Simulation summary

Formula & Space group & Case & Method & Remark & Theoretical VBM–CBM gap [eV] & experiment \\
\hline
tetragonal ZnGa$_{2}$SiP$_{4}$ & I$\bar{4}$2m & - & r²SCAN+rVV10 & - & 1.68 & - \\
tetragonal PdPtSi (palladium platinum silicide) & I$\bar{4}$m2 & - & r²SCAN+rVV10 & - & 0.00 & - \\
orthorhombic AgAuSe (silver gold selenide) & Pnma & - & DFT-HSE06 & - & 1.20 & - \\
wurtzite aluminium antimonide & - & +2.4% biaxial (0001) strain at constant perpendicular cell length & HSE06@PBE & - & 1.18 & unstrained AlSb (sphalerite, F-43m): band gap = 1.6 eV (298 K) \\
rocksalt barium sulphide & Fm$\bar{3}$m & +2% biaxial (001) strain at constant perpendicular cell length & GW (G0W0@PBE) & - & 3.54 & unstrained BaS (rock salt, Fm-3m): band gap = 3.78 eV (indirect) \\
rhombohedral ZnFe$_{2}$TcO$_{6}$ (zinc iron technetium oxide) & R3 & - & DFT-r2SCAN & - & 0.94 & - \\
low-temperature monoclinic barium bismuth oxide & P2$_{1}$/c & - & DFT-HSE06 & - & 0.70 & - \\
α-cristobalite-like CO2 & P41212 & -3.6% biaxial strain in the (001) plane, other dimensions held & HSE06@PBE & - & 9.08 & - \\
rhombohedral Cu$_{2}$ZrCl$_{6}$ (copper zirconium chloride) & R$\bar{3}$ & - & r²SCAN+D4 & - & 1.75 & - \\
orthorhombic BaMgSe$_{2}$ (barium magnesium selenide) & Cmc2$_{1}$ & - & r²SCAN+rVV10 & - & 2.74 & - \\
monoclinic thallium gallium sulfide & - & - & DD-RSH-CAM with spin-orbit coupling & - & 2.43 & band gap = 2.46 eV (monoclinic layered, 300 K) \\
Cr2SbTe & P-6m2 & (11-20) surface, 4.0 Å film & HSEsol & - & 0.00 & - \\
tetragonal Pr$_{2}$MgGe$_{2}$ (praseodymium magnesium germanide) & P4/mbm & - & DFT-r2SCAN & 4f levels left out & 0.00 & - \\
orthorhombic FeOF (iron(III) oxyfluoride) & Pmmn & - & DFT-HSE06 & - & 3.48 & - \\
hexagonal La2O2S & P-3m1 & - & GW (G0W0@r²SCAN) & - & 4.68 & - \\
hexagonal RbPb(CO$_{3}$)Cl & P$\bar{6}$m2 & - & DFT-r2SCAN & - & 3.25 & - \\
Rb2PtH4 & P42/mnm & - & DFT-r2SCAN & - & 3.64 & - \\
tetragonal Ba$_{2}$TiSnO$_{6}$ (barium titanium tin oxide) & P4mm & - & DFT-HSE06 & - & 4.10 & - \\
monoclinic Tb$_{3}$ScS$_{6}$ (terbium scandium sulfide) & C2/m & - & DFT-HSE06 & 4f levels left out & 1.48 & - \\
monoclinic BaHPO$_{4}$·H$_{2}$O & P2$_{1}$ & - & an optimally tuned hybrid with spin-orbit coupling & - & 8.69 & - \\
orthorhombic CoNiB$_{2}$ (cobalt nickel boride) & Pmn2$_{1}$ & - & DFT-r2SCAN & - & 0.00 & - \\
tetragonal BaZnF$_{4}$ (barium zinc fluoride) & I4$_{1}$/a & - & r²SCAN+rVV10 & - & 5.86 & - \\
TlAsTe2 & P2/c & - & HSE06 with spin-orbit coupling & - & 0.54 & TlAsTe2 (amorphous): optical gap = 0.62 eV (300 K) \\
AlB2N3 & I-4m2 & -1.6% biaxial strain in the (001) plane & PBE0@PBE & - & 5.06 & - \\